Calculated properties

GW (G₀W₀@PBE) predicts that cubic BAs (+1.5% isotropic strain within the (001) plane) has a calculated direct gap Eg,dir of 3.817 eV. Measurements on unstrained BAs (zinc blende, F-43m) find a smallest direct gap of 4.12 eV (300 K, spectroscopic ellipsometry).
HSE06 hybrid DFT predicts that MgBi2TiO6 (R-3) has a calculated direct gap Eg,dir of 3.675 eV.
HSE06@PBE gives KI (Pm-3m) a calculated direct gap Eg,dir of 4.597 eV. When KI (rocksalt, Fm-3m) is measured, the band gap is 6.2 eV.
GFN1-xTB (tight binding) predicts that WSSe (Cm) (uniaxially strained by +3% along [010]) has a calculated direct gap Eg,dir of 1.862 eV. In experiments on WSSe (alloy, P63/mmc), the optical gap is 1.77 eV (1 layer, micro-photoluminescence peak).
PBEsol+D3 gives Ga3Al2Sb5 (R3m) a calculated direct gap Eg,dir of 0.419 eV. When Al0.4Ga0.6Sb (alloy, F-43m) is measured, the band gap is 1.16 eV (300 K, cast ingot, p-type 8.6e17 to 2.8e18 cm-3, optical).
GW (G₀W₀@PBE) gives C (Fd-3m) (uniaxially strained by +1.6% along [001]) a calculated direct gap Eg,dir of 7.178 eV. When unstrained C (diamond, Fd-3m) is measured, the smallest direct gap is 7.0 eV (approximate, optical spectrum threshold).
PBE0@PBE predicts that BN (P-6m2) (-1.5% isotropic strain within the (0001) plane) has a calculated direct gap Eg,dir of 6.655 eV. When BN (hexagonal (h-BN), P63/mmc) is measured, the smallest direct gap is 6.4 eV (film, 300 K, photocurrent spectroscopy).
HSE06 hybrid DFT gives Bi2S3 (Pnma) a calculated direct gap Eg,dir of 1.874 eV. When Bi2S3 (Pnma) is measured, the smallest direct gap is 1.7 eV (electrodeposited film).
DFT (PBEsol) predicts that AlB2N2P (P3m1) (+1.5% (0001) biaxial strain, out-of-plane dimension fixed) (remark: doubtful: the gap is so narrow that the bands may be crossed or inverted) has a calculated direct gap Eg,dir of 1.255 eV.
PBEsol+D3(BJ) gives NaCl-type AgI a calculated direct gap Eg,dir of 2.692 eV. When AgI (wurtzite, P63mc) is measured, the band gap is 2.8 eV (300 K).
HSE03 gives a 2D slab of ordered GaSe0.25S0.75 (Cm) (N = 2 layers) a calculated direct gap Eg,dir of 2.674 eV.
HSE06 hybrid DFT predicts that rock-salt CaSe (Fm-3m) (uniaxial strain ∥ [001]: +2.25%, transverse dimensions constant) has a calculated direct gap Eg,dir of 4.080 eV. In the lab, unstrained CaSe (NaCl structure, Fm-3m) shows a smallest direct gap of 4.9 eV (2 K, at X).
DFT (PBEsol) gives rock-salt SrTe (Fm-3m) a calculated direct gap Eg,dir of 2.289 eV. Experimentally, it has a smallest direct gap of 3.6 eV (optical spectroscopy).
DFT (PBE) gives wurtzite ZnSe (P63mc) (+2% isotropic strain within the (0001) plane) a calculated direct gap Eg,dir of 1.082 eV. In experiments on unstrained ZnSe (wurtzite, P63mc), the band gap is 2.83 eV (300 K).
HSE06 hybrid DFT gives tetragonal BaTiO3 (+3% (110) biaxial strain, out-of-plane dimension fixed) a calculated direct gap Eg,dir of 3.653 eV. As measured, unstrained BaTiO3 (tetragonal, P4mm) has a smallest direct gap of 3.05 eV (single crystal, 298 K, from k^2 extrapolation, optical absorption edge).
HSE06@PBE gives Ga2AlN3 (I-4m2) (at the lattice parameters of In2AlN3) a calculated direct gap Eg,dir of 2.078 eV. Experimentally, Ga2AlN3 (alloy, P63mc) has a band gap of 4.09 eV (film, photoluminescence peak).
HSE06@PBE gives CdSnF4 (R-3m) a calculated direct gap Eg,dir of 4.654 eV.
DFT (PBE) gives cristobalite-type BPO4 (+3% isotropic strain within the (100) plane) a calculated direct gap Eg,dir of 7.365 eV.
HSE06@PBE gives rock-salt CaTe (Fm-3m) (+2% biaxial strain in the (001) plane, other dimensions held) a calculated direct gap Eg,dir of 3.570 eV.
GFN1-xTB (tight binding) gives B2NP (P3m1) a calculated direct gap Eg,dir of 1.178 eV.
HSE06@PBE predicts that a 2D slab of WMo2S6 (Cm) (layer number N = 1) has a calculated direct gap Eg,dir of 2.385 eV.
r2SCAN meta-GGA gives ZnSiN2 (R3m) (-1.5% biaxial strain in the (0001) plane) a calculated direct gap Eg,dir of 1.227 eV.
HSE06@PBE predicts that ZrO2 (P42/nmc) (+3% uniaxial strain along [110], other dimensions held) has a calculated direct gap Eg,dir of 5.905 eV. As measured, ZrO2 (tetragonal, P42/nmc) has a smallest direct gap of 5.87 eV (film, nanostructure, 5 nm layers in Al2O3 nanolaminate, Al2O3 absorption subtracted, optical transmission and reflection).
HSE06@PBE predicts that berndtite (SnS2) (P-3m1) has a calculated direct gap Eg,dir of 2.566 eV. As measured, it has a smallest direct gap of 2.88 eV (CdI2 type (C6), direct transition, optical absorption).
HSE06@PBE gives a sheet of InGaSeTe (two layers, turned 180°, Se over Te) a calculated direct gap Eg,dir of 0.705 eV.
DFT-LDA predicts that t-HfO2 has a calculated direct gap Eg,dir of 4.632 eV. In the lab, HfO2 (phase not stated) shows a smallest direct gap of 5.9 eV.
HSE06@PBE predicts that thortveitite-type In2Ge2O7 (C2/m) (uniaxially strained by +2% along [010]) has a calculated direct gap Eg,dir of 3.694 eV. When unstrained In2Ge2O7 (C2/m) is measured, the band gap is 4.43 eV.
HSE06@PBE predicts that Ga2Se3 (P61) (at the lattice parameters of In2Se3) has a calculated direct gap Eg,dir of 1.782 eV. Experimentally, unstrained Ga2Se3 (α, sphalerite, F-43m) has a smallest direct gap of 2.1 eV.
DFT (PBE) predicts that cubic perovskite CsCaBr3 (Pm-3m) has a calculated direct gap Eg,dir of 4.647 eV.
HSE06 hybrid DFT gives In2GaAs3 (I-4m2) a calculated direct gap Eg,dir of 0.626 eV.
PBE0@PBE gives rock-salt RbI (Fm-3m) a calculated direct gap Eg,dir of 5.617 eV. In the lab, it shows a band gap of 6.1 eV (rocksalt).
PBE0@PBE gives 2H-SiC (P63mc) (+3% isotropic strain within the (0001) plane) a calculated direct gap Eg,dir of 5.293 eV. Measurements on unstrained SiC (3C, F-43m) find a smallest direct gap of 6.0 eV (298 K).